Calculations on SnZnLi$_2$Se$_4$ (Pc) (single point on the r2SCAN geometry) with CAM-B3LYP yield a theoretical minimum vertical gap between the valence and conduction bands of 5.11 eV. Measurements on it find a band gap of 2.0 eV (powder, diffuse reflectance).
With DFT (r2SCAN), we obtain for Zn$_2$Ag$_2$F$_7$ (P$\bar{1}$) a net magnetization of 0.09 μB/atom.
Calculations on W$_2$OsTe$_4$ (P$\bar{1}$) with r2SCAN+rVV10 yield an incompressibility of 51 GPa.
With r2SCAN+rVV10, we obtain for Ni(C$_2$H$_8$N$_2$)(C$_2$O$_4$) (C2/m) an elastic modulus c$_{11}$ of 137 GPa, an elastic modulus c$_{12}$ of 2.6 GPa, an elastic modulus c$_{13}$ of 39.5 GPa, an elastic modulus c$_{22}$ of 56.4 GPa, an elastic modulus c$_{23}$ of 17.6 GPa and an elastic modulus c$_{33}$ of 106 GPa.
With r2SCAN+rVV10, we obtain for InGaO$_3$ (0001) (P6$_3$/mmc) on top of zinc hexafluorostannate (01$\bar{1}$2) (R$\bar{3}$) a work of separation of 0.89 J/m2, a minimum distance across the interface d$_{min}$ of 1.98 Å and an interface dipole potential of -1.69 eV.
Calculations on Zr$_3$S (Cmcm) with DFT (r2SCAN) yield a mean imaginary relative permittivity ε″ due to interband transitions in the 800–2500 nm range of 40.9, an average C$_{abs}$/V of a small sphere in water (λ = 700–1350 nm) of 4.2 μm² per μm³ and an average C$_{abs}$/V of a small sphere in water (λ = 400–700 nm) of 13.6 μm² per μm³.
With r2SCAN+D4, we obtain for LiBSe$_2$ (I$\bar{4}$2d) a volume per atom of 17.5 Å³ per atom.
Calculations on Pt$_3$Pd$_4$ (C2/m) with DFT (r2SCAN) yield an elastic modulus c$_{44}$ of 20.9 GPa, an elastic modulus c$_{55}$ of 60.2 GPa, an elastic modulus c$_{66}$ of 25.3 GPa, an elastic modulus c$_{15}$ of 1.8 GPa, an elastic modulus c$_{25}$ of -13.9 GPa and an elastic modulus c$_{35}$ of 2.0 GPa.